Computed values

Within PBEsol+U, triclinic CuIrF6 (No. 2) is found to have a static relative permittivity of 6.

tetragonal Ca5Bi3F (No. 140) was studied in r2SCAN and r2SCAN+rVV10, where its static relative permittivity equals 24.

Within PBEsol, orthorhombic Cd2Zn3S3Se2 (No. 44) (+3% biaxial strain parallel to (010), zero out-of-plane strain) (remark: doubtful) is found to have a static relative permittivity of 11.

Within r2SCAN and r2SCAN+rVV10, high-temperature germanium disulphide is found to have a static relative permittivity of 6.

RbZn(HSeO3)2Br (P2/c) was studied in r2SCAN, where its static relative permittivity equals 6.

Within PBEsol, MgAl2SiO6 (R-3) is found to have a static relative permittivity of 10.

Within r2SCAN and r2SCAN+rVV10, trigonal Cd2TeS (No. 156) is found to have a static relative permittivity of 10.

h-thulium orthoferrite was studied in r2SCAN+U and PBEsol+U, where its static relative permittivity equals 16.

Within r2SCAN, RhSi3P3 (P21) is found to have a static relative permittivity of 18.

tetragonal KNaLiVS4 (No. 82) was studied in PBEsol, where its static relative permittivity equals 10.

rhombohedral Ga3VO7 (No. 160) (+1% (11-20) biaxial strain) was studied in PBEsol, where its static relative permittivity equals 11.

K2TaNbO6 (Cm) (-1% uniaxial strain along [001]) was studied in PBEsol, where its static relative permittivity equals 82. In experiments on KTa0.50Nb0.50O3 (alloy), the static permittivity is 290 (at 12.5 GHz, 350 nm film on R-plane sapphire, resonant cavity).

monoclinic La2MgCrO6 (No. 12) was studied in r2SCAN+U and HSE06, where its static relative permittivity equals 28.

orthorhombic Ba2SrO3 (No. 70) was studied in r2SCAN, where its static relative permittivity equals 38.

Lu3AlO6 (Cmc21) was studied in r2SCAN, where its static relative permittivity equals 13.

36H-carborundum (No. 156) (+1% (0001) biaxial strain) was studied in PBEsol, where its static relative permittivity equals 11. Experimentally, unstrained SiC (4H, P63mc) has a static permittivity of 10.2.

monoclinic Ca4Ta2O9 (No. 14) was studied in r2SCAN, where its static relative permittivity equals 27. In experiments on Ca4Ta2O9 (phase not stated), the static permittivity is 22 (ceramic, microwave frequency).

Within PBEsol, monoclinic CaGe2O5 (+1% (001) biaxial strain) is found to have a static relative permittivity of 12. Measurements on unstrained CaGe2O5 (phase not stated) find a static permittivity of 10.9 (ceramic, at 10 GHz).

Within r2SCAN+U and HSE06, cubic barium iron tantalate (Ba2FeTaO6) (No. 225) is found to have a static relative permittivity of 48.

Within r2SCAN+U and HSE06, trigonal SrMnTeO6 (No. 149) is found to have a static relative permittivity of 10.

orthorhombic La3BiO4Se3 (No. 38) was studied in r2SCAN, where its static relative permittivity equals 50.

trigonal Mg2TeS (No. 156) was studied in r2SCAN and r2SCAN+rVV10, where its static relative permittivity equals 7.

rhombohedral NaAg2YCl6 (No. 148) was studied in PBEsol, where its static relative permittivity equals 9.

Within r2SCAN, Ba8SrB6N12 (Pm-3m) (remark: has imaginary modes) is found to have a static relative permittivity of 17.

Within r2SCAN and r2SCAN+rVV10, Sn4Se3S (Pm) is found to have a static relative permittivity of 30.

monoclinic Li2ZnSc2Se4S (No. 8) was studied in r2SCAN, where its static relative permittivity equals 8.

Within r2SCAN+D3(BJ)-ATM, trigonal RbScS2O8 (No. 164) is found to have a static relative permittivity of 7.

Within PBEsol, rhombohedral CsNaLiLaI6 (No. 146) is found to have a static relative permittivity of 8.

monoclinic InGa2As3 (No. 9) was studied in r2SCAN and r2SCAN+rVV10, where its static relative permittivity equals 14.

tetragonal diindium trisulfide (In2S3) (No. 109) was studied in r2SCAN and r2SCAN+rVV10, where its static relative permittivity equals 7. Measurements on In2S3 (β, I41/amd) find a static permittivity of 13.5 (300 K, n-type).

chalcopyrite zinc silicon diphosphide (at 10 gigapascals) was studied in PBEsol (remark: doubtful), where its static relative permittivity equals 12. As measured, ZnSiP2 (I-42d) at ambient pressure has a static permittivity of 11.52 (average over crystal directions).

monoclinic FeNF2 (No. 12) was studied in r2SCAN+U+rVV10 and HSE06, where its static relative permittivity equals 3.